Simulation summary

1. cinnabar (HgS) (P3221), holes: r²SCAN + SOC thermoelectric power at 900 K and a carrier density of 1e+18 cm⁻³ 761 μV/K, thermoelectric power at 900 K and a carrier density of 1e+19 cm⁻³ 563 μV/K, thermoelectric power at 900 K and a carrier density of 1e+20 cm⁻³ 365 μV/K, thermoelectric power at 900 K and a carrier density of 1e+21 cm⁻³ 172 μV/K
2. Bi2CoRuO8 (Cmmm), at 600 K: r²SCAN+U wavenumber below which vibrational modes carry 50% of the heat current 67 1/cm, wavenumber below which vibrational modes carry 90% of the heat current 170 1/cm
3. TiNiIr (P6_3/mmc): PBEsol + SOC phonon energy at 50% accumulation of the 77 K electrical resistivity 17 meV
4. Zr2N2S (I4/mmm): GGA-PBEsol average volume per atom 20.2 Å3/atom [observed: Zr2N2S (P-3m1): volume 14.43 Å³/atom (diffraction)]
5. Ga3SeS (P2/m): GGA-PBEsol average volume per atom 19.5 Å3/atom
6. calcium pentahydridoaluminate (CaAlH5) (P2_1/c), n-type carriers: HSE06 + SOC thermoelectric power at 600 K and a carrier density of 1e+18 cm⁻³ -548 μV/K, thermoelectric power at 600 K and a carrier density of 1e+19 cm⁻³ -351 μV/K, thermoelectric power at 600 K and a carrier density of 1e+20 cm⁻³ -166 μV/K
7. NaPdUSe3 (Cmcm): r²SCAN per-atom electron population of the occupied Pd(4d) states 9.2, occupied Pd 4d band center relative to the valence band maximum -2.38 eV, per-atom electron population of the occupied U(6d) states 2.6, per-atom electron population of the occupied U(5f) states 2.9, occupied U 5f band center relative to the valence band maximum -0.98 eV, per-atom electron population of the occupied Se(4p) states 4.4
8. ZnNiF4 (Cmmm): r²SCAN+U Zn-site Vzz 1.65 ×10²¹ V/m², Zn quadrupolar asymmetry parameter ηQ 0.29, magnitude of the Zn quadrupole coupling constant 4.87 MHz, highest ν_NQR(Zn) 1.44 MHz, Ni-site Vzz -1.18 ×10²¹ V/m², Ni quadrupolar asymmetry parameter ηQ 0.29
9. tetragonal WSi2(001)/hexagonal CdSe(11-20) contact: r²SCAN+rVV10 with HSE06 band edges (remark: this method failed a lab check: a barrier's change between two metals on one substrate) n-type Schottky barrier 0.10 eV, p-type Schottky barrier 1.36 eV
10. double perovskite La2ZnIrO6: r²SCAN shear modulus 49.7 GPa, tensile modulus 136 GPa, Poisson coefficient 0.37, ρ 8.32 g/cm3, bulk modulus 168 GPa, Ranganathan–Ostoja-Starzewski anisotropy index 0.67
11. C30H24F8N4O8 (P-1): r²SCAN+rVV10 avg. Bader vol. (C) 8.4 Å³, avg. Bader vol. (H) 5.3 Å³, avg. Bader vol. (O) 16.8 Å³, avg. Bader vol. (N) 12.2 Å³, avg. Bader vol. (F) 14.6 Å³
12. non-crystalline (MgO)0.515(Al2O3)0.17(SiO2)0.316: a learned potential mass density 2.739 g/cm3, atomic number density 81.730 atoms/nm³, average cation CN 4.409